Calculated properties

Q: What does DFT-r2SCAN give for YCu2O4 (C2/c)?
A: The effective mass m_n* for electrons 17° away from the c axis is 0.70 mₑ, the electron effective mass along b is 0.93 mₑ and the conduction-band effective mass 17° off the bc-plane normal is 7.8 mₑ.

Task: estimate the r²SCAN+rVV10 result for BaMg2P2 (0001) with an Al (111) overlayer.
Answer: shortest interatomic distance across the interface 2.56 Å and potential step due to the interface dipole 1.13 eV

Task: estimate the DFT-PBEsol result for Zn2Ge2Bi3As (C2) (at the lattice parameters of Zn2Sn2Bi3As).
Answer: DOS within ~0.2 eV of E_F 0.118 states/eV per atom

Task: estimate the r²SCAN+rVV10 result for glassy Si–Zn–Al–O (23.4 at.% Si, 9.3 at.% Zn, 4.5 at.% Al and 62.8 at.% O) (remark: a learned potential made the glass; this method failed its lab check; its conductivities tend to be low).
Answer: harmonic Allen-Feldman heat conductivity at room temperature 0.794 W/(m·K) and thermal diffusivity D at room temperature 0.418 mm²/s

Q: What does r²SCAN + spin-orbit coupling give for C20H16F8I4O4 (P-1)?
A: The spin splitting ΔE_VB is 0.00 meV, the α (VB spin splitting) is 0.00 eV Å, the spin-orbit-induced spin splitting in the conduction band is 0.00 meV and the linear spin-splitting coefficient of the conduction band is 0.00 eV Å.

Q: What does DFT-r2SCAN give for FePt9Sn2 (P4/mmm)?
A: The V/N is 15.8 Å³ per atom.

Task: estimate the DFT-r2SCAN result for Cs2BaNpO5 (Immm).
Answer: heat of formation -2.72 eV atom⁻¹

Task: estimate the DFT-r2SCAN result for CaPtSn2 (P21/m).
Answer: interband contribution to ε_2 at 3 eV 11 and interband contribution to ε_2 at 5 eV 5.6

Q: What does DFT-r2SCAN give for Gd2Mo4O15 (P-1)?
A: The density is 4.88 g/cm3, the energy relative to the most stable decomposition products is 0 meV atom⁻¹ and the cohesive energy is 6.07 eV atom⁻¹.

Q: What does DFT-r2SCAN give for Zr3RhC (Cmcm)?
A: The computed E_gap is 0.00 eV.

Q: What does CHGNet 0.3.0+D3(BJ) (machine-learned potential) give for Cd2Zn3S2Se3 (Imm2) (biaxially strained by +1% in the (001) plane)?
A: The V/N is 23.6 Å³ per atom.

Task: estimate the DFT-r2SCAN result for MnAu5Al2 (Pbam).
Answer: computed band gap in the presence of spin-orbit coupling 0.00 eV

Q: What does r²SCAN + spin-orbit coupling give for negative charge carriers (e⁻) in C6H3Li2N3O7 (P21)?
A: The (PF/τ)_max (300 K) is 6.7 ×10¹⁰ W/(m K² s), the (PF/τ)_max (600 K) is 8.8 ×10¹⁰ W/(m K² s) and the (PF/τ)_max (900 K) is 8.4 ×10¹⁰ W/(m K² s).

Q: What does DFT-r2SCAN give for TbMnSi (Pnma)?
A: The bulk modulus is 84 GPa.

Q: What does DFT-r2SCAN give for Mg2CdZn2Se5 (Imm2)?
A: The V/N is 25.2 Å³ per atom.

Task: estimate the DFT-r2SCAN result for NiPd2Zn5 (I4/mmm).
Answer: real part of the dielectric function at 633 nm -6.0 and imaginary part of the dielectric function at 633 nm 11

Q: What does an estimate of Ce³⁺'s light (r²SCAN+U ΔSCF and a learned potential's force constants) give for Na2Ba3Ca5B6N12 (P2/m)?
A: The estimated Stokes shift for trivalent cerium is 0.34 eV and the predicted full width at half maximum of each of the two Ce³⁺ emission sub-bands at room temperature is 240 meV.

Task: estimate the r²SCAN+rVV10 result for baddeleyite-structured ZrO2 (111) with a NiAl (110) overlayer.
Answer: interfacial spacing d 1.67 Å

Task: estimate the r²SCAN+rVV10 shifted to the HSE06 gap result for C5H6NO3P (Pna21).
Answer: refractive index n_a at 589 nm 1.58, real part of the refractive index for E ∥ b at 589 nm 1.82 and c-axis refractive index at 589 nm 1.81

Task: estimate the r²SCAN+U result for Lu2Cu(SO4)2(TeO3)2 (P-1).
Answer: avg. spin mag. moment per Cu (own + induced) 1 μB

Q: What does DFT (LDA) give for C15 NbCo2 (Fd-3m)?
A: The net spin moment is 0.00 μB/atom.

Task: estimate the DFT-r2SCAN result for Fe4NiIr7 (P-3m1).
Answer: mean Bader basin volume V_Bader of Fe 10.2 Å³, mean Bader basin volume V_Bader of Ni 10.4 Å³ and mean Bader basin volume V_Bader of Ir 15.6 Å³

Task: estimate the DFT-r2SCAN result for a substitutional H impurity at the N site (site 2 of 3) in TiNb2N3 (P-6m2) (doped with 16.7% hydrogen).
Answer: DOS within ~0.4 eV of E_F 0.369 states/eV per atom

Task: estimate the DFT-r2SCAN result for Li2SnGeSe4 (I-42m) (remark: without LO-TO splitting).
Answer: highest Γ-point phonon frequency 364 1/cm

Q: What does HISS give for Nb2Ru (P-3m1) (at 8 GPa)?
A: The V/N is 15.6 Å³ per atom.

Task: estimate the r²SCAN+rVV10 result for C14H34B18CoOS4 (P1).
Answer: net spin moment 0.01 μB/atom

Task: estimate the DFT-r2SCAN result for Zr6AlTe2 (P-62m).
Answer: bare Drude plasma energy 1.99 eV, lowest principal unscreened plasma frequency 1.78 eV, lowest bulk plasmon energy 17.56 eV, −ε_1/ε_2 at 633 nm 0.25, opaque-surface solar absorptance α_sol 43 % and T_vis of a 10 nm film 27 %

Q: What does SevenNet-0 (machine-learned potential) give for CaTi2Cu3 (P4/mmm)?
A: The bulk modulus is 84 GPa.

Task: estimate the HSE12 result for Ag5Cu4(100) (Fmm2) (7.8-Å-thick slab) (remark: doubtful).
Answer: DOS within ~0.2 eV of E_F 0.251 states/eV per atom

Task: estimate the r²SCAN+rVV10 result for titanium diselenide (P63mc) (ε_biax = +1.6% in the (0001) plane, all other strains zero).
Answer: DOS within ~0.2 eV of E_F 0.248 states/eV per atom

Task: estimate the r²SCAN+rVV10 result for Cs2NaLi3Sb2 (Pm).
Answer: Li–Sb nearest-neighbor distance 2.77 Å, shortest Li–Li bond length 2.85 Å, Na–Sb nearest-neighbor distance 3.00 Å and Cs–Li nearest-neighbor distance 3.56 Å

Task: estimate the DFT-r2SCAN result for Ca4MgZnGa2 (R-3m).
Answer: ρλ figure of merit along the worst transport axis 19.0 ×10⁻¹⁶ Ω m²